Measured properties

When ZnSiO3 (C2/c, Z = 8, diffraction) is measured, the unit-cell volume is 442 Å³.

When Ni3In2S2 (R-3m, hexagonal axes, 21 atoms per cell, 293 K, X-ray diffraction) is measured, the unit-cell volume is 339 Å³.

Researchers measured C6H4BrF2N (P-1, 28 atoms per cell, 106 K, diffraction) and found that its unit-cell volume is 338 Å³.

Researchers measured PtO2 (CdI2-type II, doubled c, P63mc, Z = 2, X-ray powder diffraction) and found that its unit-cell volume is 69 Å³.